Calculated properties

We ran r2SCAN on Ti2NiGa (#123) and found that its Weiss constant θ is 192 K. We ran r2SCAN on Pd13Sn2 (P-1) and found that its mean atomic volume is 15.5 Å³/atom. We ran r2SCAN on CaRuPdSi2 (#119) and found that its DOS at E_F is 0.30 per eV per atom. We ran r2SCAN on CaCu4Sb2 (#166) and found that its C_abs/V of a small sphere in water (400–700 nm) is 12 μm²/μm³ and its C_abs/V of a small sphere in water (700–1350 nm) is 5.3 μm²/μm³. We ran r²SCAN+rVV10 on single-layer α-In2Se3 (octahedral In down)/TiS2 and found that its unrelaxed interfacial cleavage energy is 0.248 J/m^2, its interface distance d is 3.28 angstrom, its work function Φ of the contact is 6.00 eV and its vacuum level change (sheet-covered minus bare surface) is -1.51 eV. When Sr4HfO6 (#167) is calculated with r²SCAN shifted to the HSE06 gap, the absorption threshold for vertical transitions at α = 1 μm⁻¹ is 5.37 eV, the calculated absorption edge offset above E_g is 0.00 eV, the absorption threshold for vertical transitions at α = 10 μm⁻¹ is 5.56 eV, the direct contribution to the absorption coefficient at 589 nm is 0.00 per μm and the ideal solar cell efficiency η (thickness L = 0.5 μm, direct absorption) is 0.0 %. We ran r2SCAN on Zr4C2SbAs (#187) and found that its B_0 is 154 GPa. We ran HSE06 with spin–orbit coupling on holes in Y2Hf2O5Se2 (I4/mmm) and found that its Seebeck coefficient (1e+18 cm⁻³ doping, 900 K) is 576 uV/K, its Seebeck coefficient (1e+19 cm⁻³ doping, 900 K) is 378 uV/K, its Seebeck coefficient (1e+20 cm⁻³ doping, 900 K) is 188 uV/K and its Seebeck coefficient (1e+21 cm⁻³ doping, 900 K) is 76 uV/K. We ran r2SCAN on CaYCu2Ga4 (#38) and found that its ε″ (interband, 0.5 eV) is 41, its ε″ (interband, 0.75 eV) is 26, its ε″ (interband, 1 eV) is 40, its ε″ (interband, 1.25 eV) is 32, its ε″ (interband, 1.5 eV) is 30 and its ε″ (interband, 2 eV) is 25. When Sr3UO2(TeO3)4 (#15) is calculated with r2SCAN, the rigidity modulus is 22.8 GPa, the Young modulus is 55.7 GPa, the Poisson coefficient is 0.22, the ρ_calc is 5.30 g/cm^3, the B is 29.4 GPa and the universal anisotropy index (5G_V/G_R + K_V/K_R − 6) is 0.94. When a Sb-on-Te substitution (site 3 of 4) in a sheet of ordered HfSe1.2Te0.8 (1/8 substitution) is calculated with BEEF-vdW (remark: doubtful), the WF is 5.39 eV. We ran HSE06+D3 on hcp argon (#194) (remark: doubtful: two programs disagree under rVV10) and found that its cell parameter along the c axis is 6.416 angstrom. As measured, it has a = 3.76, c = 6.141 Å (β, hP2, below 83.8 K). When amorphous Ta67Ga19Ba14 oxide is calculated with r²SCAN+rVV10 (remark: a learned potential made the glass; this method failed its lab check; its conductivities tend to be low), the k_AF (T = 300 K) is 0.630 W/m·K and the coefficient of thermal diffusivity at 300 K is 0.286 mm²/s. We ran r2SCAN on ErNiAl4 (#63) and found that its Er 5d PDOS per atom integrated over occupied states is 2.4, its Er 5d-band center vs. E_F (occupied states) is -2.63 eV, its Ni 3d PDOS per atom integrated over occupied states is 8.9, its Ni 3d-band center vs. E_F (occupied states) is -2.64 eV, its Al 3p PDOS per atom integrated over occupied states is 2.2 and its Al 3p-band center vs. E_F (occupied states) is -3.61 eV. We ran r2SCAN on Ti4Cr2Si5 (#72) and found that its mean atomic volume is 13.8 Å³/atom. We ran r2SCAN on Zn3WN4 (Pmn21) and found that its refractive index n_a (E ∥ a) is 2.505, its n (E ∥ b) is 2.477 and its n (E ∥ c) is 2.572. When langasite-type Ba3Fe3TaSi2O14 is calculated with r²SCAN+U and HSE06, the wavenumber of the highest-lying longitudinal polar phonon is 1014 cm⁻¹. We ran r2SCAN on La2RuIrB2N2 (P-4m2) and found that its La 5d PDOS per atom integrated over occupied states is 1.6, its La 5d-band center vs. E_F (occupied states) is -3.28 eV, its La 4f PDOS per atom integrated over occupied states is 0.2, its La 4f-band center vs. E_F (occupied states) is -2.45 eV, its Ru 4d PDOS per atom integrated over occupied states is 7.3 and its Ru 4d-band center vs. E_F (occupied states) is -2.30 eV. We ran HSE06 on S substituting for As at the Pd(001)/GaAs(001) interface (2D concentration of 1.56×10¹⁴ atoms per cm²) (remark: an idealized interface; the same calculation in r2SCAN failed its lab check on Si and Ge) and found that its n-type Schottky barrier Φ_Bn is 0.54 eV and its barrier height for hole injection from the contact is 0.81 eV. We ran PET-OMat-S (machine-learned potential) on PdNi2Ga (P4/mmm) and found that its heat of formation is -0.31 eV/atom. We ran r²SCAN with spin–orbit coupling on Sc2Co3Ni (#194) and found that its μ₀M_spin is 0.50 T. We ran r²SCAN+rVV10 on single-layer SnS/Pt(100) (remark: the sheet didn't stay whole) and found that its unrelaxed interfacial cleavage energy is 2.44 J/m^2, its interface distance d is 2.14 angstrom, its work function Φ of the contact is 5.81 eV and its vacuum level change (sheet-covered minus bare surface) is -1.67 eV. When CaTa2Ir2 (#139) is calculated with r2SCAN, the shortest Ta–Ir bond length is 2.58 angstrom and the shortest Ca–Ir bond length is 3.39 angstrom. When MgHg4STe4 (Imm2) (-3% uniaxial strain along [001], other dimensions held) is calculated with r2SCAN, the E_strained − E_unstrained is 4.601 meV per atom and the stress along the uniaxial loading direction (positive for tension) is -1.509 GPa. When SrCu2O2 (#141) (biaxial ε_∥ = +3%, (100) plane) is calculated with r2SCAN, the cell parameter along the c axis is 10.14 angstrom, the ρ_calc is 5.416 g/cm^3, the mean NN distance is 1.987 angstrom, the minimum distance from O to its nearest neighbors is 1.848 angstrom, the maximum first-shell bond length around oxygen is 1.864 angstrom and the ε_⊥ (normal to the (100) plane) is -2.716 %. In the lab, unstrained SrCu2O2 (I41/amd) shows a = 5.469, c = 9.826 Å (powder) and a density of 5.54 g/cm³ (single crystal, X-ray density, X-ray diffraction). We ran r2SCAN on BaLa2Ta2N6 (#139) (T = 600 K) and found that its heat-carrier mean free path (median) is 4.1 nm, its median heat-carrier speed is 2.8 km/s and its median τ of heat-carrying phonons is 2.3 ps. When Ba2PtO4 (#55) is calculated with r2SCAN (remark: doubtful), the electron band mass is 7.29 mₑ. When SrLa2SnO6 (#148) is calculated with r2SCAN, the B/G is 2.00, the compressional wave velocity is 5.16 km/s, the transverse acoustic velocity is 2.83 km/s, the v_m is 3.15 km/s, the Θ_D is 375 K and the minimum lattice thermal conductivity κ_min is 0.96 W/m·K. When RbCoO2 (P63/mmc) is calculated with AM05, the modulus of rigidity (Hill average) is 80.68 GPa, the Hill Young's modulus E_H is 202.6 GPa, the elastic stiffness constant C11 is 268.3 GPa, the elastic stiffness constant C12 is 92.06 GPa and the elastic stiffness constant C13 is 66.53 GPa. We ran r2SCAN on niobium(V) oxide (#2) and found that its ⟨V_Bader⟩(Nb) is 9.4 Å^3 and its ⟨V_Bader⟩(O) is 15.0 Å^3. We ran HSE06 on Al2TeO6 (P42/mnm) and found that its ε_∞ is 3.46, its real part of the refractive index is 1.86, its birefringence δ is 0.072, its below-bandgap Fresnel reflectance is 0.090 and its α_e is 9.31 Å³ per formula unit. We ran r2SCAN on SrInAsO (#186) and found that its ∂E_g/∂p is 72.8 meV/GPa, its calculated band gap volume deformation potential is -4.09 eV, its calculated change in the smallest direct energy gap per unit volumetric strain is -4.09 eV and its B is 56.2 GPa.